Computed values

Compound	Space group	Case	measured	Method	Remark	Result
silver fluoride (AgF3)	Im-3, #204	-	-	r2SCAN	-	elastic constant C11 51.8 GPa; elastic constant C12 2.0 GPa; elastic constant C44 10.3 GPa
Cs2CdBr4	Pnma	-	-	r2SCAN+rVV10	-	F_vib(50 K) 10 meV atom⁻¹; F_vib(100 K) -2 meV atom⁻¹; F_vib(200 K) -43 meV atom⁻¹; F_vib(298 K) -96 meV atom⁻¹; F_vib(600 K) -303 meV atom⁻¹; F_vib(1000 K) -637 meV atom⁻¹
ZrNi2Si2 on a Cd2SeTe (001) substrate	-	-	-	r2SCAN with HSE06 band edges	this method failed its lab check	n-SBH -0.07 eV; p-SBH 1.16 eV
Au5Sn on a SiGe (100) substrate	-	-	-	r2SCAN	-	interface energy 0.27 J/m^2
lutetium scandium tin oxide (Lu2ScSn3O6)	C2/m, #12	-	-	optPBE-vdW	-	near-Fermi-level density of states (DOS, window half-width ≈ 0.4 eV) 0.131 states/eV per atom; ScSnO2–LuSnO2 mixing energy (R-3m endmembers as reference) 3.554 meV atom⁻¹
nickel telluride (Ni3Te2)	P2_1/m, #11	(100) surface	-	r2SCAN+rVV10	-	E_surf 0.47 J/m^2
Ba2ZnSi2O7	C2/c, #15	-	-	r2SCAN	-	elastic constant C11 167 GPa; elastic constant C12 53.4 GPa; elastic constant C13 59.7 GPa; elastic constant C22 130 GPa; elastic constant C23 50.8 GPa; elastic constant C33 150 GPa
Fm-3m PbSe(100) on Fm-3m ZrO2(111)	-	-	-	r2SCAN+rVV10	-	W_sep 0.482 J/m^2; shortest film–substrate distance 2.57 Å; potential step due to the interface dipole -0.492 eV
Cu3VTeS3	R3m, #160	(0001) surface, V-terminated, with Te beneath, from the bulk band edges	-	HSE06	-	CBM depth below vacuum 2.70 eV
BaYCuTeSe2	Cmcm, #63	electrons as charge carriers	-	HSE06 + SOC	-	Seebeck coefficient (1e+18 cm⁻³ doping, 300 K) -433 μV K⁻¹; Seebeck coefficient (1e+19 cm⁻³ doping, 300 K) -240 μV K⁻¹; Seebeck coefficient (1e+20 cm⁻³ doping, 300 K) -83 μV K⁻¹
actinium gallium iridium oxide (AcGaIrO6)	P312, #149	-	-	r2SCAN	-	net magnetization 0.00 μ_B/atom
Cs2Tl2PdSn2Te9	Fmmm, #69	-	-	HSE06	-	calculated smallest direct band-gap energy Eg,dir 0.89 eV; calculated electronic band gap Eg with SOC included 0.52 eV
palladium phosphide (Pd2P)	Fm-3m, #225	-	-	PET-OMat-S (machine-learned potential)	-	enthalpy of formation -0.43 eV per atom
antiferroelectric PbZrO3 (100)/rhombohedral Ba3Nb2O8 (01-12) junction	-	-	-	r2SCAN+rVV10 with HSE06 band edges	-	valence band step from Ba3Nb2O8 to PbZrO3 1.31 eV; conduction band step from Ba3Nb2O8 to PbZrO3 -1.35 eV
cubic Y2O3	-	-	band gap = 5.6 eV (approximate value), optical gap = 5.61 eV (polycrystal, Tauc analysis of the UV absorption edge)	HSE06	-	calculated smallest direct band-gap energy Eg,dir 5.68 eV; calculated electronic band gap Eg with SOC included 5.65 eV
alpha-P4S4	-	-	-	r2SCAN+rVV10 shifted to the HSE06 gap	-	n at 589 nm along the indicatrix axis 23° from the crystallographic c axis 2.59; refractive index for 589 nm light polarised parallel to the b-axis 2.62; 589 nm refractive index along an indicatrix axis inclined at 35° to a 2.66
mercury tin sulfide (HgSnS)	P2_1/m, #11	-	-	r2SCAN+rVV10	-	electronic density of states N(EF) with SO coupling 0.05 per eV per atom
magnesium lanthanum germanide (Mg3La4Ge)	P4/mmm, #123	(110) surface, 13.9 Å film	-	HSE12s	-	E_vac − EF 3.28 eV
osmium vanadium sulfide (OsV2S6)	P6_3/mcm, #193	-	-	r2SCAN+rVV10	-	density 5.14 g/cm3; energy above the convex hull of competing phases -21 meV atom⁻¹; cohesive energy Ec 5.01 eV per atom
Sr2Ca4SeTe5	C2/m, #12	-	-	r2SCAN	-	cell volume per atom 33.2 Å³/atom
manganese titanium sulfide (MnTiS4)	P2/m, #10	-	-	r2SCAN+rVV10	-	EFG tensor eigenvalue Vzz for Mn -1.55 ×10²¹ V/m²; asymmetry parameter η of the Mn EFG tensor 0.97; unsigned quadrupole coupling constant (QCC) of Mn 12.3 MHz; highest Mn NQR frequency 3.28 MHz; EFG tensor eigenvalue Vzz for Ti -1.41 ×10²¹ V/m²; asymmetry parameter η of the Ti EFG tensor 0.39
Mn6Se4TeS	Cm, #8	-	-	PET-OMat-S (machine-learned potential)	-	GH 15.35 GPa; VRH Young's modulus 41.29 GPa; Hill-averaged Poisson ratio 0.345; longitudinal sound speed in the polycrystalline material 3.911 km s⁻¹; isotropic aggregate VS 1.903 km s⁻¹; Debye temperature ΘD from the average sound velocity 214.1 K
platinum nickel silicide (Pt2Ni3Si4)	P3m1, #156	-	-	PET-OMat-S (machine-learned potential)	-	C44 59.61 GPa; Hill-averaged Poisson ratio 0.436; longitudinal sound speed in the polycrystalline material 4.450 km s⁻¹; isotropic aggregate VS 1.496 km s⁻¹; Debye temperature ΘD from the average sound velocity 209.2 K
K2Zn(H2P2O7)2·2H2O	P-1, #2	zinc antisite on the potassium site	-	r2SCAN with HSE06 band edges	-	number of unpaired electrons in the +1 charge state 0.00; number of unpaired electrons in the 0 charge state 1; number of unpaired electrons in the -1 charge state 0.00
Rh	P6_3/mmc, #194	(10-11) surface, terminated by half a layer of Rh, with Rh and Rh beneath	Rh (Fm-3m): work function = 4.65 eV	r2SCAN	-	E_vac − EF 4.99 eV
Fd-3m Si(100) on C2/c SrAl4O7(110)	-	-	-	r2SCAN+rVV10 with HSE06 band edges	-	valence band step from SrAl4O7 to Si 3.90 eV; conduction band step from SrAl4O7 to Si -0.573 eV
C4H12BKO12Sr	P1, #1	-	-	r2SCAN and r2SCAN+rVV10	signs depend on the cell's orientation	r33^ion -0.78 pm/V; r13^ion -0.40 pm/V; r22^ion 0.47 pm/V; r43^ion -0.40 pm/V; r12^ion -0.43 pm/V; r41^ion 0.15 pm/V
yttrium silicide (Y3Si4)	Cmcm, #63	-	-	r2SCAN, from the optical spectrum	-	free-carrier plasma frequency ωp 3.19 eV
Ba3Pd2Sb4	C2/m	-	-	r2SCAN+rVV10	-	Ba 5d partial density of states at the Fermi level per eV per Ba atom 0.30; Pd 4d partial density of states at the Fermi level per eV per Pd atom 0.30; Sb 5s partial density of states at the Fermi level per eV per Sb atom 0.019; Sb 5p partial density of states at the Fermi level per eV per Sb atom 0.44
MgZr5N6	C2/m	-	-	r2SCAN	-	Drude plasma frequency 5.56 eV; root-mean-square Fermi velocity 7.31 ×10⁵ m/s; interconnect figure of merit ρλ 12.3 ×10⁻¹⁶ Ω m²; lowest free-carrier plasma energy 4.56 eV; largest intraband plasma frequency 6.39 eV; best-axis ρλ 9.68 ×10⁻¹⁶ Ω m²
C6H5FN2O	P2_1/c, #14	-	-	r2SCAN+rVV10 shifted to the HSE06 gap	-	589 nm refractive index along an indicatrix axis inclined at 45° to a 1.48; refractive index for 589 nm light polarised parallel to the b-axis 1.86; n at 589 nm along the indicatrix axis 44° from the crystallographic c axis 2.26
YHSe2	P2_1/m, #11	-	-	DD-PBE0	-	calculated Eg 2.98 eV